Computed values

Compound	Symmetry	Case	Functional	Remark	Result	experiment
In2YbSe4	Cccm	-	r2SCAN+rVV10	without LO-TO splitting	ω_max(Γ) 252 cm-1	-
Bi2W3O16Te2	C2/c	-	r²SCAN	-	ω_max 973 cm-1; centroid of the phonon DOS 356 cm-1; Debye temperature from the first moment of the phonon density of states 682 K; largest gap in the phonon spectrum 26 cm-1; zero-point energy (ZPE) 66.2 meV atom⁻¹; isochoric specific heat capacity (298 K) 0.295 J/g·K	-
GeSi5	I-4m2	at a pressure of 3 GPa	GFN1-xTB (tight binding)	-	average volume per atom 22 Å3/atom	-
CSi7	R3	-	r²SCAN	-	electronic density of states near the Fermi level (within about 0.2 eV) 0.107 states/eV per atom	-
ν-EuBO3	-	-	PBEsol+U	without LO-TO splitting	ω_max(Γ) 1328 cm-1	-
MnF5	P21	(011) surface, ending in F over F and F, from the bulk band edges	HSE06	The electron affinity lies outside the usual range, so it may be wrong	conduction band minimum below the vacuum level 9.2 eV	-
Np5US6	C2/m	-	HSE06	-	calculated band gap E_g 0.0 eV	-
Ta2O5	P2/m	-	HSE06	-	calculated band gap E_g 3.9 eV	Ta2O5 (phase not stated): band gap = 3.9 eV
Y3PSbAs	P4/mmm	m/n superlattice, m = 1, n = 1	r²SCAN	-	calculated band gap E_g 0.0 eV	-
Ag2La2O2TeSe	P4mm	fluorine substitutional on selenium (F(Se))	r2SCAN with HSE06 band edges	-	number of unpaired electrons per defect of charge +1 0.00; number of unpaired electrons per defect of charge 0 1; number of unpaired electrons per defect of charge -1 0.00	-
CuFeSe2	P-42m	-	optB88-vdW	-	average volume per atom 21 Å3/atom	CuFeSe2 (P-42c): volume = 21.12 Å³/atom (diffraction)
CaNiAs	P63/mmc	-	r²SCAN	-	bandwidth of the spin-wave dispersion 169 meV	-
Cu2AlRh	Pmm2	(001) plane strained biaxially by -3%	r²SCAN	-	calculated band gap E_g 0.0 eV	-
CaK2Cl6	C2/m	-	r2SCAN+rVV10	-	distance to the convex hull 61 meV atom⁻¹; E_coh 3.30 eV atom⁻¹; ρ_calc 2.15 g/cm^3	-
GdO2H2Br	P2_1/m	-	r2SCAN+rVV10	-	a-axis hole mass m_h,a 0.62 m_0; m_h* along b 2.4 m_0; out-of-plane hole effective mass (⊥ ab) 12 m_0	-
BN	F-43m	magnesium-carbon pair (Mg(B)–C(B))	r²SCAN	-	metastable (0/-1) CTL above the VBM 4.90 eV; metastable (-1/-2) CTL above the VBM 4.89 eV	-
ThCe4O10	I4/m	-	r²SCAN	-	distance to the convex hull 5 meV atom⁻¹; E_coh 7.16 eV atom⁻¹; ρ_calc 7.72 g/cm^3; DFT+SOC formation energy -3.813 eV atom⁻¹	-
Ga2InSc6	Immm	-	r²SCAN	-	unscreened plasma frequency 1.21 eV; √⟨v_F²⟩ 1.40 ×10⁵ m/s; ρ_0 × λ 51.6 ×10⁻¹⁶ Ω m²; lowest Drude plasma frequency 1.10 eV; maximum plasma energy ħω_p 1.28 eV; resistivity × MFP along the best axis 44.3 ×10⁻¹⁶ Ω m²	-
ZnPb5S3Te3	P3m1	constrained to the Pb5CdS3Te3 lattice	HSE06	-	strong-absorption onset (α = 10 μm⁻¹) 1.803 eV; optical reflectance for 589 nm light 48.37 %; refractive index at a wavelength of 589 nm 5.341; optical constant k at λ = 589 nm 1.084; refractive index at a wavelength of 193 nm 1.192; optical constant k at λ = 193 nm 1.811	-
Zr2BiSb2	P4/mbm	-	r²SCAN	-	Zr 4d partial density of states at the Fermi level per eV per Zr atom 0.64; Bi 6s partial density of states at the Fermi level per eV per Bi atom 0.007; Bi 6p partial density of states at the Fermi level per eV per Bi atom 0.56; Sb 5s partial density of states at the Fermi level per eV per Sb atom 0.029; Sb 5p partial density of states at the Fermi level per eV per Sb atom 0.18	-
antifluorite Mg2Sn	Fm-3m	interstitial Sn, in the growth that favours it most	r2SCAN with HSE06 band edges	further charges may be stable	midgap formation energy 1.77 eV	-
Ga2Cu2PdLa	Cmmm	-	r²SCAN	-	bare Drude plasma energy 5.06 eV; minimum unscreened ħω_p over polarizations 4.03 eV; energy of the lowest-lying plasmon 13.58 eV; −Re(ε)/Im(ε) at a wavelength of 633 nm 0.40; absorptance averaged over the solar spectrum in the opaque limit 38 %; daylight transmittance of a 10 nm film 35 %	-
Cs2Rb3NaCl6	C2/m	-	r2SCAN+rVV10	-	distance to the convex hull 56 meV atom⁻¹; E_coh 3.31 eV atom⁻¹; ρ_calc 3.00 g/cm^3	-
(11-20)-oriented EuRbS2 surface	R-3m	thickness t = 6.2 Å	PBEsol	-	magnetic moment 1.5 Bohr magnetons per atom	-
Ag5Ti2	R-3m	at a pressure of 12 GPa	r²SCAN	-	electronic density of states near the Fermi level (within about 0.2 eV) 0.520 states/eV per atom	-
NiLa2CaBa	P4/mmm	-	r²SCAN	-	product of resistivity and electron mean free path along the least favourable axis 36.2 ×10⁻¹⁶ Ω m²	-
FeHfSi2	Pnma	57Fe Mössbauer spectrum	r²SCAN	-	Fe Mössbauer isomer shift with respect to α-iron 0.14 mm/s; Mössbauer quadrupole splitting of iron -0.52 mm/s; Fe-site V_zz -2.81 ×10²¹ V/m²; η of the EFG at Fe 0.86	-
Pt4Ni4Mn	I4/mmm	-	r²SCAN	metallic, and in good metals electrons carry most of the heat	Pugh's ductility index (B/G) 2.26; longitudinal speed of sound 4.78 km/s; transverse sound velocity 2.52 km/s; Debye sound velocity v_D 2.82 km/s; θ_D 355 K; minimum lattice thermal conductivity 0.98 W/m-K	-
orthorhombic LaInO3	Pnma	-	HSE06	-	calculated min. direct gap 4.31 eV	-
C28H10F8Te4	P2_1/c	-	HSE06+D3	-	average volume per atom 13 Å3/atom	-
Ga5FeU	P4/mmm	-	mBEEF	doubtful	magnetic moment 0.1 Bohr magnetons per atom	-
57R-SiC	-	-	r2SCAN shifted to the HSE06 gap	-	zero-frequency electronic refractive index 2.50; high-frequency dielectric constant ε_∞ 6.24; refractive index at a wavelength of 589 nm 2.57; double refraction at long wavelengths 0.032; birefringence Δn at 589 nm 0.040; Abbe's number 31	SiC (hexagonal (synthetic moissanite), P63mc): size of the birefringence = 0.043 (single crystal, at 589 nm); SiC (phase not stated): refractive index = 2.68; SiC (α): electronic permittivity = 6.7 (from n squared)